Calculated properties

Crystal	Symmetry	System	observed	Method	Remark	Result
InTe2	P6_3/mmc	-	-	PET-OMAD-S (machine-learned potential)	doubtful: it includes the strain energy of another functional's geometry	energy relative to the Cmcm structure 123.3 meV/atom
Ca5(PO4)3F	P6_3/m	-	-	r²SCAN	-	electron Frohlich coupling 3.12; electron polaron binding 183 meV; electron polaron mass 1.0 m_e; mean longitudinal polar phonon 56 meV
La3AuGa2	P4/mmm	-	-	GGA-PBEsol	without LO-TO splitting	top optical phonon 132 cm-1
La3VO6	Cmc2_1	-	-	r2SCAN+U and HSE06	-	largest shear thickness coupling k2 0.4 %; largest clamped film e31f 0.40 C/m²; largest harvesting figure 0.93 GPa
LaOs2Si2	I4/mmm	-	-	r²SCAN	metallic, and in good metals electrons carry most of the heat	electronic thermal conductivity by Wiedemann Franz at 300 K 39 W/(m K); bulk over shear modulus 1.59; longitudinal sound speed 4.91 km/s; transverse sound speed 2.87 km/s; mean sound speed 3.18 km/s; Debye temperature 362 K; minimum lattice thermal conductivity 0.86 W/(m K)
K5VO4F2	Amm2	-	-	r²SCAN	-	electron mass (along c) 4.3 m_e; electron mass (along b) 11 m_e; electron mass (along a) 37 m_e
CaRu2Ga2B	P4/mmm	-	-	r²SCAN	-	unscreened plasma energy of free electrons 4.10 eV; least unscreened plasma energy over polarisations 3.89 eV; lowest plasmon 15.02 eV; sunlight absorbed by an opaque piece 52 %; daylight through a 10 nm film 34 %; width of hyperbolic range 0.00 eV
amorphous 82.1SiO2-12.6GeO2-5.3Al2O3 (mol%)	-	-	-	r2SCAN+rVV10	a learned potential made the glass	Cahill-Pohl minimum thermal conductivity at 300 K 0.98 W/(m K); Cahill-Pohl minimum thermal conductivity at high temperature 1.1 W/(m K); longitudinal speed of sound 5.48 km/s; transverse speed of sound 3.35 km/s
LiFe(AsO4)(CO3)	P1	-	-	r2SCAN+U	-	electron mass (along a) 14 m_e
Y2CuAl	P4/mmm	-	-	r²SCAN	-	plasma frequency 3.78 eV; rms Fermi velocity 4.22 ×10⁵ m/s; resistivity times mean free path 16.5 ×10⁻¹⁶ Ω m²; lowest plasma frequency 3.65 eV; highest plasma frequency 4.01 eV; resistivity times mean free path along best axis 14.2 ×10⁻¹⁶ Ω m²
VMnAs	P4/nmm	-	-	r²SCAN	-	mean interband ε2 from 800 to 2500 nm 32
Ba10Bi7Sb3O30	P-1	Bi vacancy, 2i site at (0.4, 0.8, 0.4), under the growth conditions most favorable for the defect	-	r2SCAN with HSE06 band edges	further charges may be stable	formation energy with Fermi level at valence band top (charge -3) 3.23 eV
RbKAgP	Ama2	-	-	PBEsol+D3(BJ)	-	mean electron mass 0.42 m_e
Ba2NiOsO6	Fm-3m	-	Ba2NiOsO6 (P-3m1): saturation moment per atom 0.071 μB (powder, 5 K, SQUID isothermal magnetization)	r2SCAN+U	-	magnetisation 0.36 T; spin polarisation at Fermi level 100 %
SrPd2Si2 (101) surface	I4/mmm	terminated by half a layer of Sr over Pd	-	r²SCAN	-	outer atoms move out from slab middle (Sr) -0.08 Å
MgLiCuSnS4	I-4	under biaxial strain of +1% in the (001) plane	-	RS-DDH+SOC	-	theoretical band gap 2.47 eV
zinc-blende InP	-	Sn replacing In next to the In vacancy	-	HSE06	Sn_In–v_In(0) can rearrange into a lower defect; Sn_In–v_In can rearrange into a lower defect	transition level above valence band (0/-1) 0.46 eV; transition level below conduction band (0/-1) 0.89 eV
Tb2SiO4Se	Pbcm	at 300 kelvin	-	r²SCAN	-	cubic forces at classical thermal displacements percent of harmonic 14; four phonon percent of heat carrying phonons scattering 4; tunnelling percent of conductivity 9
Mg2CoRhSb2	Ibam	-	-	r²SCAN	-	magnetisation 0.12 T; spin polarisation at Fermi level 32 %
TiP2O6F2	P-3m1	electrons	-	HSE06 + SOC	-	highest power factor over relaxation time (300 K) 8.5 ×10¹⁰ W/(m K² s); highest power factor over relaxation time (600 K) 28 ×10¹⁰ W/(m K² s); highest power factor over relaxation time (900 K) 47 ×10¹⁰ W/(m K² s)
Ni9GaAl2	P4/mmm	-	-	r²SCAN	-	unscreened plasma energy of free electrons 4.08 eV; least unscreened plasma energy over polarisations 3.86 eV; lowest plasmon 19.15 eV; plasmonic quality −ε1/ε2 at 633 nm 0.50; sunlight absorbed by an opaque piece 34 %; daylight through a 10 nm film 19 %
C15H12CdN4O4	P-1	-	-	r2SCAN+rVV10	-	hole mass (at 3° from [1−10]) 12 m_e; hole mass (at 11° from [110]) 23 m_e
chalcopyrite LiAlTe2	-	electron self-trapping	-	r2SCAN+rVV10	no self-trapped carrier was found	trapping energy 0.00 eV
La2RhIr	Amm2	-	-	r²SCAN	-	field gradient Vzz (Rh) 6.59 ×10²¹ V/m²; field gradient's asymmetry (Rh) 0.40
Co4NiAl5	P4/mmm	-	-	r2SCAN + SOC	-	magnetic anisotropy constant 0.037 MJ/m³; magnetic anisotropy energy 0.0066 meV per magnetic atom
Li3Pa3USe8	R-3m	-	-	r²SCAN	-	electrons per atom (filled shells, Pa 6d) 2.5; electrons per atom (filled shells, Pa 5f) 1.8; band centre from the Fermi level (filled shells, Pa 5f) -0.97 eV; electrons per atom (filled shells, U 6d) 2.2; electrons per atom (filled shells, U 5f) 3.1; band centre from the Fermi level (filled shells, U 5f) -0.75 eV
CaNb2F11	Ibam	-	-	r²SCAN	-	spin polarisation of current 100 %
TiCu4ZnAl2	P4/mmm	-	-	MACE-MPA-0 (machine-learned potential)	without LO-TO splitting	top optical phonon 287 cm-1
LaYBr6	C2/m	-	-	r2SCAN+rVV10	-	electron mass within layers 2.5 m_e; electron density of states mass 1.8 m_e; effective density of conduction states at 300 K 6.3e+19 per cm³; distance to the next conduction band 0.17 eV; hole mass 2.9 m_e; hole mass within layers 2.5 m_e
Ag4SbTe	P4/mmm	-	-	r²SCAN	-	interband ε2 (0.5 eV) 17; interband ε2 (0.75 eV) 14; interband ε2 (1 eV) 14; interband ε2 (1.25 eV) 14; interband ε2 (1.5 eV) 14; interband ε2 (2 eV) 12
ScSnTaO6	P4_2nm	-	-	r²SCAN	-	field gradient Vzz (Sc) 2.56 ×10²¹ V/m²; field gradient's asymmetry (Sc) 0.28; quadrupole coupling size (Sc) 13.6 MHz; highest NQR line (Sc) 2.89 MHz; field gradient Vzz (Sn) -4.06 ×10²¹ V/m²; field gradient's asymmetry (Sn) 0.27
Cs2DyTmSe4	P2/m	-	-	r2SCAN+rVV10 shifted to the HSE06 gap	4f levels left out	theoretical onset above band gap 0.75 eV; onset of direct absorption at 10 per μm 3.42 eV; direct absorption at 589 nm 0.00 per μm; efficiency of an ideal solar cell 0.5 μm thick by direct absorption 1.8 %